Calculated properties

Y2IrSn2 (C2/m) was studied in r2SCAN, where its plasma frequency equals 2.83 eV, its rms Fermi velocity equals 4.10 ×10⁵ m/s, its resistivity times mean free path equals 27.3 ×10⁻¹⁶ Ω m², its lowest plasma frequency equals 2.27 eV, its highest plasma frequency equals 3.47 eV and its resistivity times mean free path along best axis equals 20.0 ×10⁻¹⁶ Ω m².
VSeS (Pm) (spins alternating (010) planes) was studied in r2SCAN+D3(BJ) (remark: doubtful: it includes the strain energy of another functional's geometry), where its energy relative to the ferromagnetic start equals 62.69 meV per V atom.
trigonal MgCd3S3Se (P3m1) (at 4 GPa) was studied in r2SCAN, where its lowest optical phonon at the zone centre (negative if imaginary) equals 27.86 cm⁻¹.
Within r2SCAN, the (100) surface of cubic Pd7Te (Fm-3m) is found to have a surface energy of 1.33 J/m2.
The (001) surface of tetragonal IrCo8 (I4/mmm) (3.5 Å film) was studied in HSEsol, where its work function equals 4.49 eV.
Within r2SCAN+rVV10, orthorhombic Ba2CdSe3 (Pnma) is found to have a volume of 31.0 Å³/atom. Measurements on it find a volume of 30.79 Å³/atom (diffraction).
Within PBEsol, defect chalcopyrite CdGa2S4 (I-4) is found to have a volume of 22.1 Å³/atom. Experimentally, CdGa2S4 (I-4) has a volume of 22.37 Å³/atom (diffraction).
Within r2SCAN, tetragonal TbAgCr2O8 (I-4m2) (remark: 4f levels left out) is found to have an energy above hull of 0.0 meV/atom and a density of 5.14 g/cm³.